## strontium platinum rhodium nitride Sr<sub>2</sub>PtRhN<sub>2</sub> in Pmmm
r2SCAN results
formation energy: -0.7 eV atom⁻¹

## Ag<sub>2</sub>ZnSiO<sub>4</sub> in I-4
r2SCAN results
V<sub>zz</sub> at the O nucleus: 4.52 ×10²¹ V/m²
EFG asymmetry parameter η at the O site: 0.62
absolute value of the nuclear quadrupole coupling constant of oxygen: 2.80 MHz
maximum oxygen nuclear quadrupole resonance (NQR) frequency: 0.789 MHz

## Sc5Ga2Te in I4/mcm
r2SCAN results
Ga magnetic moment: -0.03 Bohr magnetons

## FeSiO3 in Pbca
r²SCANh results
shear modulus (isotropic average): 55.2 GPa
isotropic Young's modulus: 138 GPa
isotropic transverse contraction ratio: 0.251
elastic modulus C<sub>11</sub>: 154 GPa
elastic modulus C<sub>12</sub>: 63.5 GPa
elastic modulus C<sub>13</sub>: 36.4 GPa
lab value: shear modulus 52 GPa (ferrosilite, 298 K, Voigt-Reuss-Hill average), Poisson's ratio 0.28 (295 K, Voigt-Reuss-Hill average of measured elastic constants)

## Mo2GaC MAX phase in P63/mmc, +1% biaxial strain in the (0001) plane
PBEsol results
calculated VBM–CBM gap: 0.0 eV
lab value: unstrained Mo2GaC (P63/mmc): band gap 0 eV (a metal, no gap)

## K2AuCl4 in P4/mmm
r²SCAN+rVV10 results
average spin moment per Au atom including induced moments: 1 Bohr magnetons

## Tl<sub>2</sub>CuCl<sub>2</sub>Br<sub>2</sub> in I4/mmm
MACE-MPA-0 (machine-learned potential) results
elastic modulus C<sub>44</sub>: 2.79 GPa
Poisson's ratio ν<sub>H</sub> in the Hill approximation: 0.385

## amorphous In<sub>0.4</sub>O<sub>0.6</sub>, point defect O<sub>i</sub>, avg. over sites
HSE06 results
remark: this method failed its lab check; a learned potential made the glass; often metastable
(0/-) thermodynamic transition level above the valence band edge: 2.60 eV
(0/-) thermodynamic transition level below the conduction band edge: -0.48 eV